With GGA-PBEsol, we obtain for ScNi2Al in Fm-3m a lowest ω$_{opt}$(Γ) (< 0 if imaginary) of 137.6 cm⁻¹, an average linear thermal expansion coefficient at room temperature of 12.28 ppm/°C, a Grüneisen parameter at room temperature of 1.839, a Cp (300 K) of 95.08 J/(mol K) and an entropy at 298.15 K of 116.56 J/(mol K). With a learned potential, harmonic, at constant volume, on a structure that the potential relaxed and DFT didn't, we obtain for K$_{2}$NaI$_{3}$O$_{9}$ in P3c1 (element: K) a MLIP harmonic C$_{V}$(298 K) of 302 J/(mol K). As measured, Ag (Fm-3m) has a linear thermal expansion coefficient of 18.9 10⁻⁶/K (298 K, CRC Handbook value), a Grüneisen parameter of 2.5 (298 K, thermal expansion), a heat capacity of 6.095 cal/(mol K) (fcc) and a standard entropy of 10.2 cal/(mol K) (298 K, heat capacity integration). Calculations on silver (Ag) in Fm$\bar{3}$m with GGA-PBEsol yield an average linear thermal expansion coefficient at room temperature of 16.48 ppm/°C, a Grüneisen parameter at room temperature of 2.449, a Cp (300 K) of 25.30 J/(mol K) and an entropy at 298.15 K of 41.20 J/(mol K). Measurements on TaN (phase not stated) find a heat capacity of 42.1 J/(mol K) (298 K). Calculations on theta-tantalum nitride (TaN) in P$\bar{6}$m2 with PET-OMAD, quasi-harmonic to first order, at constant pressure, on a structure that the potential relaxed and DFT didn't yield a heat capacity at constant pressure at 300 K by a learned potential of 38.8 J/(mol K). Calculations on BaHgO$_{2}$ in P6$_{3}$/mmc with PET-MAD, harmonic (on a structure that the potential relaxed and DFT didn't) yield an edge ratio ν$_{high}$/ν$_{low}$ of the lowest-lying vibrational band gap predicted by an ML potential (1 for a gapless spectrum) of 1.08, a MLIP zero-point energy E$_{ZPE}$ of 43.5 meV atom⁻¹, a S$_{vib}$ (298 K, MLIP) of 133.6 J/(mol K) and a MLIP harmonic C$_{V}$(298 K) of 86.4 J/(mol K). Calculations on cubic perovskite CsCaF3 in Pm-3m with r2SCAN, harmonic yield an upper-to-lower edge frequency ratio of the lowest phonon band gap (r2SCAN, 1 if no gap) of 1.07, a r2SCAN-calculated energy of zero-point motion of 35.6 meV atom⁻¹ and a vibrational entropy S$_{vib}$ at 298 K (r2SCAN) of 164.5 J/(mol K). With a learned potential, harmonic, at constant volume, on a structure that the potential relaxed and DFT didn't, we obtain for CsIrCl$_{6}$ in R$\bar{3}$ (element: Cs) a MLIP harmonic C$_{V}$(298 K) of 185.6 J/(mol K). Calculations on Zr$_{5}$Sn$_{3}$B in P6$_{3}$/mcm with a learned potential, quasi-harmonic to first order, at constant pressure, on a structure that the potential relaxed and DFT didn't yield a heat capacity at constant pressure at 300 K by a learned potential of 208.8 J/(mol K). Calculations on KYO$_{2}$ in R$\bar{3}$m with GGA-PBEsol yield a lowest ω$_{opt}$(Γ) (< 0 if imaginary) of 106.8 cm⁻¹, an average linear thermal expansion coefficient at room temperature of 12.60 ppm/°C, an α$_{⊥c}$(300 K) of 9.849 ppm/°C, a linear thermal expansion coefficient parallel to the c axis at room temperature of 18.10 ppm/°C, a Grüneisen parameter at room temperature of 1.440 and a Cp (300 K) of 87.44 J/(mol K). Calculations on LiCu2Zn3 in P-3m1 with PBEsol, quasi-harmonic to first order, at constant pressure, with the electrons' part, if any yield a constant-pressure heat capacity at room temperature calculated with PBEsol of 144.0 J/(mol K). With PBEsol, harmonic, at constant volume, we obtain for Rh2CdIn in Fm-3m a vibrational heat capacity at 298 K from PBEsol harmonic phonon calculations of 95.6 J/(mol K). When ZrNiSn (F-43m) is measured, the linear thermal expansion coefficient is 11 10⁻⁶/K (323 to 673 K, high-temperature X-ray diffraction). With GGA-PBEsol, we obtain for half-Heusler zirconium nickel tin (ZrNiSn) in F$\bar{4}$3m an average linear thermal expansion coefficient at room temperature of 8.065 ppm/°C, a Grüneisen parameter at room temperature of 1.564, a Cp (300 K) of 70.98 J/(mol K) and an entropy at 298.15 K of 92.88 J/(mol K).